Table 1. Atomic electron affinity of some elements
Element	EA (eV)
calcium (Ca)	0.025
thorium (Th)	0.61
phosphorus (P)	0.75
argon (Ar)	unbound
bismuth (Bi)	0.94
scandium (Sc)	0.18
titanium (Ti)	0.076
fluorine (F)	3.40
cerium (Ce)	0.60
manganese (Mn)	unbound